{"compound": "niobium monosulfide (NbS)", "space_group": "#187", "method": "PBEsol+DMFT", "γ [mJ/(mol K²)]": 3.452}
{"compound": "AuCu2GaS4", "space_group": "P1", "method": "PBEsol+DMFT", "remark": "doubtful: differences from other cells or methods may come from unequal k-meshes, smearings or other settings", "γ [mJ/(mol K²)]": 11.192}
{"compound": "ScHfRhCo", "space_group": "F-43m", "method": "PBEsol+DMFT", "γ [mJ/(mol K²)]": 14.008}
{"compound": "ordered Ta0.5Nb0.5C", "space_group": "#59", "method": "PBEsol+DMFT", "γ [mJ/(mol K²)]": 1.494}
{"compound": "CoRhP", "space_group": "#129", "method": "PBEsol+DMFT", "γ [mJ/(mol K²)]": 6.387}
{"compound": "Ta2Pd", "space_group": "I4/mcm", "method": "PBEsol+DMFT", "γ [mJ/(mol K²)]": 8.121}
{"compound": "Ir2Nb3Hf3", "space_group": "#25", "method": "PBEsol+DMFT", "γ [mJ/(mol K²)]": 16.208}
{"compound": "Co2In2Ge", "space_group": "P-3m1", "method": "PBEsol+DMFT", "γ [mJ/(mol K²)]": 11.590}
{"compound": "B20 nickel monosilicide (NiSi)", "space_group": "#198", "method": "PBEsol+DMFT", "γ [mJ/(mol K²)]": 1.350, "measured": "NiSi (Pnma): Sommerfeld coefficient = 1.73 mJ/(mol K²)"}
{"compound": "ScZrCoZn", "space_group": "P4mm", "system": "+4.5% shear strain between [001] and [100]", "method": "PBEsol+DMFT", "γ [mJ/(mol K²)]": 14.268}
{"compound": "Al3Nb2", "space_group": "#12", "method": "PBEsol+DMFT", "γ [mJ/(mol K²)]": 5.675}
{"compound": "Rh2FeTa", "space_group": "#123", "method": "PBEsol+DMFT", "γ [mJ/(mol K²)]": 32.856}
{"compound": "Ti3Ta2N5", "space_group": "#187", "method": "PBEsol+DMFT", "γ [mJ/(mol K²)]": 25.63}
{"compound": "CoIrGe2", "space_group": "#123", "system": "(1 1 0) slab, 6.2 Å film", "method": "PBEsol+DMFT", "γ [mJ/(mol K²)]": 16.972}
{"compound": "IrNbTaTi", "space_group": "#216", "system": "-1.5% biaxial strain in the (001) plane", "method": "PBEsol+DMFT", "γ [mJ/(mol K²)]": 8.068}
{"compound": "Ag3Co4", "space_group": "#139", "method": "PBEsol+DMFT", "γ [mJ/(mol K²)]": 201.53}